Laboratory data

composition	volume of the unit cell (measured) [Å³]
VIr3 (Pm-3m, 4 atoms per cell, diffraction)	55.31
Ca2Ge7O16 (Pba2, Z = 2, diffraction)	596.7
NaSbO3 (Fd-3m, 80 atoms per cell, diffraction)	1061
HoGa3 (Pm-3m, 4 atoms per cell, diffraction)	75.96
Li8IrO6 (R-3, hexagonal axes, Z = 3, X-ray diffraction)	382.4
LiLa2HO3 (Immm, 14 atoms per cell)	174.5
Sr5Sn3 (I4/mcm, 32 atoms per cell, single crystal, single-crystal X-ray diffraction)	1171
TbAg3H6C6N6O3 (P63/mcm, 50 atoms per cell, 290 K, diffraction)	707.6
CeCuSn (P63/mmc, 6 atoms per cell, diffraction)	143.1
NaClO3 (P213, Z = 4, single crystal, 298.2 K, X-ray diffraction)	284.4
As (arsenic structure, R-3m, hexagonal axes, 6 atoms per cell, 299 K, X-ray diffraction)	129.2
SiO2 (keatite, tetragonal, P41212, 36 atoms per cell)	478.3
K2TaCl6 (cubic K2PtCl6-type, Fm-3m, Z = 4, 300 K, powder XRD)	993.6
NdFeSi2 (Cmcm, Z = 4, diffraction)	274.9